[lab-measured] CoSb2O6 (P42/mnm, Z = 2, diffraction): unit-cell volume = 200.5 Å³, or 11.14 Å³ per atom
[lab-measured] SrTiO3 (Pm-3m, Z = 1, single crystal, substrate, X-ray diffraction): unit-cell volume = 59.78 Å³, or 11.96 Å³ per atom
[lab-measured] Ca2Al2SiO7 (gehlenite, P-421m, Z = 2): unit-cell volume = 299.5 Å³, or 12.48 Å³ per atom
[lab-measured] C10H10O3 (P-1, 46 atoms per cell, 298 K, diffraction): unit-cell volume = 443.8 Å³, or 9.65 Å³ per atom
[lab-measured] C4BrClN2S2 (Pnma, Z = 4, single crystal, 100 K, single-crystal X-ray diffraction): unit-cell volume = 743.6 Å³, or 18.59 Å³ per atom
[lab-measured] Mn5Si2 (tetragonal, P41212, 56 atoms per cell): unit-cell volume = 691.9 Å³, or 12.36 Å³ per atom
[lab-measured] Zn4B6SO12 (I-43m, 46 atoms per cell, 220 K, diffraction): unit-cell volume = 445.2 Å³, or 9.68 Å³ per atom
[lab-measured] BAs (zinc blende, F-43m, 8 atoms per cell, single crystal, 100 K, single-crystal XRD): unit-cell volume = 108.8 Å³, or 13.60 Å³ per atom
[lab-measured] Rb2PO3F (Pnma, Z = 4, 290 K, diffraction): unit-cell volume = 508.2 Å³, or 18.15 Å³ per atom
[lab-measured] Be2V (P63/mmc, Z = 4): unit-cell volume = 119.5 Å³, or 9.95 Å³ per atom
[lab-measured] KAs4IO6 (P6/mmm, 12 atoms per cell, diffraction): unit-cell volume = 221.5 Å³, or 18.45 Å³ per atom
[lab-measured] H7ClO7 (Pbca, 120 atoms per cell, diffraction): unit-cell volume = 1105 Å³, or 9.21 Å³ per atom
[lab-measured] CuAlSe2 (I-42d, Z = 4, experimental value quoted from Hahn et al.): unit-cell volume = 341.8 Å³, or 21.36 Å³ per atom
[lab-measured] CaAlSiHO5 (P212121, 36 atoms per cell, diffraction): unit-cell volume = 342.5 Å³, or 9.51 Å³ per atom
[lab-measured] Th7Fe3 (hexagonal, Th7Co3 type, P63mc, Z = 2, X-ray diffraction): unit-cell volume = 516.7 Å³, or 25.84 Å³ per atom
[lab-measured] Y3Al2Ni6 (Im-3m, Z = 4, diffraction): unit-cell volume = 708.5 Å³, or 16.10 Å³ per atom
[lab-measured] TiSb (B8_1, P63/mmc, 4 atoms per cell): unit-cell volume = 91.86 Å³, or 22.96 Å³ per atom
[lab-measured] ErNi4In (MgCu4Sn type, F-43m, 24 atoms per cell): unit-cell volume = 342.4 Å³, or 14.27 Å³ per atom
[lab-measured] Be (β, bcc, Im-3m, 2 atoms per cell, high-temperature form): unit-cell volume = 16.6 Å³, or 8.30 Å³ per atom
[lab-measured] InN (P63mc, 4 atoms per cell, 300 K): unit-cell volume = 61.54 Å³, or 15.39 Å³ per atom
[lab-measured] K2PtBr6 (K2PtCl6 type, Fm-3m, Z = 4): unit-cell volume = 1109 Å³, or 30.80 Å³ per atom
[lab-measured] Ho2AlSi2 (Immm, Z = 2, diffraction): unit-cell volume = 197.8 Å³, or 19.78 Å³ per atom
[lab-measured] H5C5N2Cl (P21/c, 52 atoms per cell, 296 K, diffraction): unit-cell volume = 598.4 Å³, or 11.51 Å³ per atom
[lab-measured] RbMnBr3 (CsNiCl3 type, P63/mmc, Z = 2, X-ray diffraction): unit-cell volume = 315.5 Å³, or 31.55 Å³ per atom